Task: estimate the r2SCAN result for LaInO in P4/nmm (remark: metallic, and in good metals electrons carry most of the heat).
Answer: ratio of bulk modulus to shear modulus 3.87, longitudinal speed of sound 3.51 km/s, transverse sound velocity 1.54 km/s, mean sound velocity v_m 1.74 km/s, Debye temperature 180 K and theoretical minimum κ_L 0.44 W/m-K

Q: What does MACE-MPA-0 (machine-learned potential) give for Nb2FeMn in Fm-3m?
A: The min. optical phonon freq. at Γ (imag. as negative) is 184.0 cm-1.

Q: What does HISS give for the (001) surface of Mn6FeCo5 in Immm (5.9 Å film)?
A: The electronic DOS in a window of about ±0.2 eV centered on the Fermi energy is 0.170 states/eV per atom, the near-E_F spin polarization is 49.35 % and the maximum local spin moment is 4.001 Bohr magnetons.

Q: What does r²SCAN+rVV10 with HSE06 band edges give for In substituting for Cd (InCd) in CsNiCl3-type CsCdBr3 (in the growth that favours it most) (remark: further charges may be stable)?
A: The charge-state +1 formation energy (E_F at the VB maximum) is -2.06 eV, the charge-state 0 formation energy (E_F at the VB maximum) is 0.71 eV and the charge-state -1 formation energy (E_F at the VB maximum) is 3.33 eV.

Task: estimate the HSE06+D3 result for orthorhombic ordered W0.5Mo0.5S2 in Pmma, No. 51.
Answer: calculated bandgap 1.21 eV
When W0.5Mo0.5S2 (alloy, P63/mmc) is measured, the band gap is 1.4 eV (photoluminescence at ambient conditions).

Q: What does r²SCAN+U give for rhombohedral La3Mn2Sb3O14 in R-3m, No. 166?
A: The ⟨q_Bader⟩(La) is 2.19 e, the ⟨q_Bader⟩(Mn) is 1.56 e, the ⟨q_Bader⟩(Sb) is 3.07 e and the ⟨q_Bader⟩(O) is -1.35 e.

Task: estimate the r²SCAN+U result for LaMn3Ti4O12 in Im-3.
Answer: real part of the relative permittivity at 633 nm 5.9 and imaginary part of the dielectric constant at a wavelength of 633 nm 1.4

Q: What does r²SCAN+rVV10 give for K6Tl3Cl14 in P3?
A: The E_above_hull is 49 meV/atom, the cohesion energy is 3.00 eV per atom, the ρ is 3.31 g/cc and the formation energy per atom including spin-orbit coupling is -1.647 eV per atom.

Task: estimate the BEEF-vdW result for monoclinic ordered Sr0.5Ca1.5PtCuAl4 in Cm, No. 8 (remark: doubtful: it includes the strain energy of another functional's geometry).
Answer: Sr2PtCuAl4–Ca2PtCuAl4 mixing energy (Amm2 endmembers as reference) 6.316 meV/atom

Task: estimate the r²SCAN+rVV10 result for monoclinic K2Bi8Se13 in C2/m, No. 12 (at 300 K).
Answer: lattice thermal conductivity along the a axis 0.82 W/m-K, LTC along the b-axis 1.6 W/m-K and c-axis phonon thermal conductivity k_ph 0.53 W/m-K
As measured, K2Bi8Se13 (β, P21/m) has a thermal conductivity of 1.3 W/(m K) (single crystal, 298 K, approximate value, n-type, degenerate) and a thermal conductivity of 1.28 W/(m K) (298 K).

Task: estimate the r2SCAN result for cubic Y2ZnAl (110) in Fm-3m, No. 225 (10.0 Å film).
Answer: vacuum work function 3.63 eV

Task: estimate the r2SCAN result for ZrNbNiP in P21/m.
Answer: atomic volume 15.5 A^3/atom

Task: estimate the r²SCAN+rVV10 with HSE06 band edges result for orthorhombic GeS(001) on an orthorhombic MgSiN2(010) substrate.
Answer: valence band offset ΔE_v (positive if lower in the substrate) 1.66 eV and conduction band offset ΔE_c (positive if lower in the substrate) -2.24 eV

Q: What does r²SCAN shifted to the HSE06 gap give for monoclinic NaGeO(PO4) in C2/c, No. 15?
A: The long-wavelength refractive index is 1.70, the optical dielectric constant is 2.89, the n at 589 nm is 1.71, the birefringence in the long-wavelength limit is 0.032, the birefringence value (Δn) at λ = 589 nm is 0.032 and the Abbe no. is 68.

Task: estimate the PBEsol result for rhombohedral CsCuF6 in R-3, No. 148.
Answer: bulk modulus 12 GPa

Task: estimate the r2SCAN result for MgCuAgAl in F-43m.
Answer: mean Bader atomic volume of magnesium 5.5 Å^3, mean Bader atomic volume of copper 19.2 Å^3, mean Bader atomic volume of silver 24.2 Å^3 and mean Bader atomic volume of aluminum 12.6 Å^3

Q: What does r²SCAN+rVV10 give for monoclinic Zr5Se8 (100) in Cm, No. 8?
A: The E_surf is 0.17 J/m^2.

Q: What does r2SCAN give for CsCl-type PdCu (100)?
A: The E_surf is 1.90 J/m^2.

Task: estimate the r2SCAN result for tetragonal BaMgAlSn2 in I-4m2, No. 119.
Answer: modulus of rigidity 17.5 GPa, modulus of elasticity in tension 46.1 GPa, transverse contraction ratio 0.32, ρ 4.97 g/cc, bulk modulus (K) 41.9 GPa and A_U 0.39

Q: What does MACE-MPA-0 (machine-learned potential) give for monoclinic MgBi2O4 in C2/m, No. 12?
A: The formation energy is -1.77 eV per atom.

Q: What does r²SCAN + SOC give for BaCu3InS4 in Ama2 (remark: The undoped crystal's own electrons and holes change the coefficient by 10 μV/K or more up to 10¹⁸ per cm³ at 900 K, and the second set's often at heavier doping and lower temperature too. Those values hang on the gap, and on giving electrons and holes the same relaxation time. r2SCAN usually makes a gap too narrow. HSE06 gives these bands a gap of 2.03 eV)?
A: The undoped thermopower at 600 K with ∇T along a is -198 μV/K, the undoped thermopower at 900 K with ∇T along a is -162 μV/K, the intrinsic Seebeck coefficient along the b axis at 600 K is -961 μV/K, the intrinsic Seebeck coefficient along the b axis at 900 K is -656 μV/K, the thermopower S (undoped, c direction, 600 K) is -905 μV/K and the thermopower S (undoped, c direction, 900 K) is -625 μV/K.

Q: What does r2SCAN give for MnGa2Se2S2 in P1?
A: The magnetization M is 0.00 μB/atom.

Task: estimate the r2SCAN result for tetragonal CaMgGa3 in I-4m2, No. 119.
Answer: (ρλ)_max (worst transport axis) 33.1 ×10⁻¹⁶ Ω m²

Q: What does r²SCAN+rVV10 with HSE06 band edges give for As on S's site in ZrS3 in Cmcm (site 8g at 0.2 0.91 0.25)?
A: The N_unpaired (q = +3) is 0.00, the N_unpaired (q = +2) is 1, the N_unpaired (q = 0) is 1 and the N_unpaired (q = -1) is 0.00.